Computed values

Be4BO4N [No. 160] by DFT-r2SCAN -> magnetization M 0.00 Bohr magnetons per atom
CaAg2Ge2 [No. 139] by DFT-r2SCAN -> atomic volume 20.4 Å³ per atom [measured: volume = 20.49 Å³/atom (diffraction)]
Mn2VO9 [No. 4] by r2SCAN+U+rVV10 -> average volume of manganese atoms by Bader partitioning 7.2 Å^3, average volume of vanadium atoms by Bader partitioning 6.6 Å^3, average volume of oxygen atoms by Bader partitioning 15.3 Å^3
In2Se3 [No. 9], As replacing Se (AsSe), crystallographic site 4a located at 0.18, 0.08, 0.39 by r2SCAN+rVV10 with HSE06 band edges -> no-phonon line energy for electron trapping by the defect in charge state 0 1.13 eV, E_rel (e⁻ capture at q = 0) 0.20 eV, mean energy of the phonons coupled to electron capture by a center of charge 0 16 meV, vertical emission energy for radiative electron capture by the 0 state 0.93 eV